Calculated properties

r2SCAN meta-GGA predicts that trigonal YAl2Ge2 in P-3m1 has an E_hull of 0.0 meV/atom, an energy of cohesion of 4.30 eV atom⁻¹, a density of states at the Fermi level of 0.29 per eV per atom, a bare electronic specific heat coefficient γ of 3.45 mJ/(mol K²) and a theoretical density of 4.63 g/cc.

r2SCAN meta-GGA gives rhombohedral Rh2CuSn4 in R-3m an E_hull of 61 meV/atom, an energy of cohesion of 4.26 eV atom⁻¹, a density of states at the Fermi level of 0.38 per eV per atom, a bare electronic specific heat coefficient γ of 6.23 mJ/(mol K²), a theoretical density of 8.83 g/cc and a DFT+SOC formation energy of -0.284 eV atom⁻¹.

PET-OMAD-S (machine-learned potential) predicts that cubic ZrRuAl2 in F-43m has a min. optical phonon freq. at Γ (imag. as negative) of 140.8 cm^-1, a directionally averaged linear coefficient of thermal expansion (CTE) at room temperature of 11.74 ×10⁻⁶ K⁻¹, a thermodynamic Grüneisen parameter γ_th at room temperature of 2.177, a heat capacity C_p at room temperature of 92.92 J/(mol K) and a standard entropy at 298.15 K of 120.36 J/(mol K).

r2SCAN+rVV10 predicts that Ba2SnTe5 in Pnma has an E_hull of 5 meV/atom, an energy of cohesion of 3.73 eV atom⁻¹, a density of states at the Fermi level of 0.06 per eV per atom, a bare electronic specific heat coefficient γ of 1.20 mJ/(mol K²), a theoretical density of 5.85 g/cc and a DFT+SOC formation energy of -1.172 eV atom⁻¹. When Ba2SnTe5 (orthorhombic) is measured, the density is 5.953 g/cm³ (single crystal, calculated from lattice parameters, X-ray).

PBEsol+DMFT predicts that hexagonal SrNi2Zn3 in P6/mmm has a Sommerfeld constant of 8.994 mJ/(mol K²).

r2SCAN meta-GGA predicts that CuAu-ordered CuInS2 in P-4m2 has a vibrational contribution to the entropy at 50 K of 18.4 J/(mol K), a vibrational contribution to the entropy at 100 K of 48.8 J/(mol K), a vibrational contribution to the entropy at 200 K of 98.0 J/(mol K), a vibrational contribution to the entropy at 298 K of 132.8 J/(mol K), a vibrational contribution to the entropy at 600 K of 199.6 J/(mol K) and a vibrational contribution to the entropy at 1000 K of 249.6 J/(mol K).

r2SCAN meta-GGA gives Fe9Ir3B4 in Pm an E_hull of 42 meV/atom, an energy of cohesion of 5.70 eV atom⁻¹, a density of states at the Fermi level of 0.50 per eV per atom, a bare electronic specific heat coefficient γ of 18.7 mJ/(mol K²), a theoretical density of 11 g/cc and a DFT+SOC formation energy of -0.191 eV atom⁻¹.

r2SCAN meta-GGA gives monoclinic Sc3Se2S2 in C2/m a vibrational contribution to the entropy at 50 K of 13.3 J/(mol K), a vibrational contribution to the entropy at 100 K of 56.0 J/(mol K), a vibrational contribution to the entropy at 200 K of 141.4 J/(mol K), a vibrational contribution to the entropy at 298 K of 202.3 J/(mol K), a vibrational contribution to the entropy at 600 K of 319.2 J/(mol K) and a vibrational contribution to the entropy at 1000 K of 407.4 J/(mol K).

r2SCAN meta-GGA gives tetragonal LaCu2SiP in I4mm an E_hull of 62 meV/atom, an energy of cohesion of 4.67 eV atom⁻¹, a density of states at the Fermi level of 0.20 per eV per atom, a bare electronic specific heat coefficient γ of 2.35 mJ/(mol K²) and a theoretical density of 6.45 g/cc.

r2SCAN meta-GGA predicts that tetragonal Rh2SbO6 in P42/mnm has an E_hull of 6 meV/atom, an energy of cohesion of 4.57 eV atom⁻¹, a density of states at the Fermi level of 0.21 per eV per atom, a bare electronic specific heat coefficient γ of 4.32 mJ/(mol K²), a theoretical density of 7.19 g/cc and a DFT+SOC formation energy of -1.181 eV atom⁻¹.

PBEsol+DMFT at 600 K with a fixed double counting predicts that tetragonal SmCoGe in P4/nmm (double counting: fixed, bands: pbesol, kelvin: 600) (remark: 4f levels left out) has a proportion of states on the magnetic ions at the poorer edge of the DMFT band gap, defined as 0 if the gap is absent or set by a broad band of 0.00 % and an electronic heat capacity coefficient by DMFT of 18 mJ/(mol K²).

r2SCAN+rVV10 gives amorphous Zr80Mg12Sr8 oxynitride with 17% N (remark: a learned potential made the glass) a phonon contribution to the entropy at room temperature of 2.32 k_B per atom and a zero-point energy of 67.1 meV/atom.

r2SCAN+rVV10 predicts that orthorhombic Ba2InGaSe5 in Cmc21 has a heat capacity at constant volume (50 K) of 101.7 J/(mol K), a heat capacity at constant volume (100 K) of 171.0 J/(mol K), a heat capacity at constant volume (200 K) of 207.9 J/(mol K), a heat capacity at constant volume (298 K) of 216.9 J/(mol K), a heat capacity at constant volume (600 K) of 222.3 J/(mol K) and a heat capacity at constant volume (1000 K) of 224.1 J/(mol K).

r2SCAN meta-GGA predicts that monoclinic Ca2Au2In3Al in Cm has an E_hull of 18 meV/atom, an energy of cohesion of 3.36 eV atom⁻¹, a density of states at the Fermi level of 0.28 per eV per atom, a bare electronic specific heat coefficient γ of 5.36 mJ/(mol K²), a theoretical density of 7.75 g/cc and a DFT+SOC formation energy of -0.650 eV atom⁻¹.

r2SCAN meta-GGA predicts that rhombohedral Y2Fe2Co15 in R-3m has an E_hull of 18 meV/atom, an energy of cohesion of 4.75 eV atom⁻¹, a density of states at the Fermi level of 0.66 per eV per atom, a bare electronic specific heat coefficient γ of 29.4 mJ/(mol K²) and a theoretical density of 8.08 g/cc.

r2SCAN meta-GGA gives Sc2Ni3Pt3 in Pmmm an E_hull of 9 meV/atom, an energy of cohesion of 5.68 eV atom⁻¹, a density of states at the Fermi level of 0.55 per eV per atom, a bare electronic specific heat coefficient γ of 10.40 mJ/(mol K²), a theoretical density of 12.43 g/cc and a DFT+SOC formation energy of -0.787 eV atom⁻¹.

r2SCAN, quasi-harmonic to first order, at constant pressure, with the electrons' part, if any gives cubic LiFe7Co16Sn7P in F-43m a heat capacity at constant pressure at room temperature (r2SCAN) of 752 J/(mol K).

r2SCAN+rVV10 gives rhombohedral K3PbNp3S8 in R-3m an E_hull of 38 meV/atom, an energy of cohesion of 4.68 eV atom⁻¹, a density of states at the Fermi level of 0.29 per eV per atom, a bare electronic specific heat coefficient γ of 10.3 mJ/(mol K²), a theoretical density of 5.10 g/cc and a DFT+SOC formation energy of -1.634 eV atom⁻¹.

DFT (PBEsol) gives cubic CuAu3In8 in Pm-3m a directionally averaged linear coefficient of thermal expansion (CTE) at room temperature of 18.00 ×10⁻⁶ K⁻¹, a thermodynamic Grüneisen parameter γ_th at room temperature of 2.138, a heat capacity C_p at room temperature of 305.9 J/(mol K) and a standard entropy at 298.15 K of 544.3 J/(mol K).

r2SCAN meta-GGA gives W in Pm-3n a heat capacity at constant volume (50 K) of 6.8 J/(mol K), a heat capacity at constant volume (100 K) of 16.6 J/(mol K), a heat capacity at constant volume (200 K) of 22.4 J/(mol K), a heat capacity at constant volume (298 K) of 23.7 J/(mol K), a heat capacity at constant volume (600 K) of 24.6 J/(mol K) and a heat capacity at constant volume (1000 K) of 24.8 J/(mol K). When W (Im-3m) is measured, the heat capacity is 24.27 J/(mol K) (295 K).

r2SCAN meta-GGA gives Sc3Ni2Pd in P4/mmm an E_hull of 2 meV/atom, an energy of cohesion of 4.86 eV atom⁻¹, a density of states at the Fermi level of 0.62 per eV per atom, a bare electronic specific heat coefficient γ of 8.76 mJ/(mol K²) and a theoretical density of 6.08 g/cc.

PBEsol+DMFT predicts that hexagonal CuNiSn in P-62m has a Sommerfeld constant of 4.299 mJ/(mol K²).

r2SCAN meta-GGA predicts that orthorhombic Sc2HfAl3 in Imma has an E_hull of 46 meV/atom, an energy of cohesion of 4.63 eV atom⁻¹, a density of states at the Fermi level of 0.66 per eV per atom, a bare electronic specific heat coefficient γ of 9.30 mJ/(mol K²), a theoretical density of 5.08 g/cc and a DFT+SOC formation energy of -0.431 eV atom⁻¹.

r2SCAN meta-GGA predicts that Ca5PdAg2 in Pbam has an E_hull of 35 meV/atom, an energy of cohesion of 2.87 eV atom⁻¹, a density of states at the Fermi level of 0.55 per eV per atom, a bare electronic specific heat coefficient γ of 10.48 mJ/(mol K²) and a theoretical density of 3.76 g/cc.

r2SCAN meta-GGA predicts that tetragonal ZrNi6Ga in P4/mmm has an E_hull of 8 meV/atom, an energy of cohesion of 4.91 eV atom⁻¹, a density of states at the Fermi level of 0.53 per eV per atom, a bare electronic specific heat coefficient γ of 10.00 mJ/(mol K²) and a theoretical density of 8.93 g/cc.

r2SCAN meta-GGA predicts that ZrTaB4 in P6/mmm has an E_hull of 13 meV/atom, an energy of cohesion of 7.29 eV atom⁻¹, a density of states at the Fermi level of 0.21 per eV per atom, a bare electronic specific heat coefficient γ of 3.00 mJ/(mol K²), a theoretical density of 9.05 g/cc and a DFT+SOC formation energy of -0.887 eV atom⁻¹.

r2SCAN meta-GGA predicts that FePdPt2 in P4/mmm has an E_hull of 0.0 meV/atom, an energy of cohesion of 5.29 eV atom⁻¹, a density of states at the Fermi level of 0.65 per eV per atom, a bare electronic specific heat coefficient γ of 6.08 mJ/(mol K²), a theoretical density of 15.79 g/cc and a DFT+SOC formation energy of -0.244 eV atom⁻¹.

r2SCAN+rVV10 gives 1T-platinum(IV) sulfide (PtS2) a heat capacity at constant volume (50 K) of 11.7 J/(mol K), a heat capacity at constant volume (100 K) of 30.3 J/(mol K), a heat capacity at constant volume (200 K) of 55.8 J/(mol K), a heat capacity at constant volume (298 K) of 65.1 J/(mol K), a heat capacity at constant volume (600 K) of 72.3 J/(mol K) and a heat capacity at constant volume (1000 K) of 73.8 J/(mol K). As measured, it has a heat capacity of 65.9 J/(mol K) (298.15 K).

PBEsol+DMFT predicts that orthorhombic NbRuAl in Cmcm (fixed ZrRuAl cell) has a Sommerfeld constant of 4.146 mJ/(mol K²).

r2SCAN meta-GGA predicts that monoclinic MoCrC in P21/c has an E_hull of 66 meV/atom, an energy of cohesion of 5.62 eV atom⁻¹, a density of states at the Fermi level of 0.64 per eV per atom, a bare electronic specific heat coefficient γ of 4.53 mJ/(mol K²) and a theoretical density of 7.68 g/cc.

PBEsol+DMFT predicts that tetragonal MnGaSi in I4/mmm (-1% equibiaxial strain in (001)) has a Sommerfeld constant of 6.114 mJ/(mol K²).

r2SCAN meta-GGA gives rhombohedral Ta2Al4C5 in R-3m an E_hull of 44 meV/atom, an energy of cohesion of 6.56 eV atom⁻¹, a density of states at the Fermi level of 0.13 per eV per atom, a bare electronic specific heat coefficient γ of 3.3 mJ/(mol K²), a theoretical density of 7.13 g/cc and a DFT+SOC formation energy of -0.343 eV atom⁻¹.